First ionisation energy
- sodium (Na): 5.14 eV
- magnesium (Mg): 7.65 eV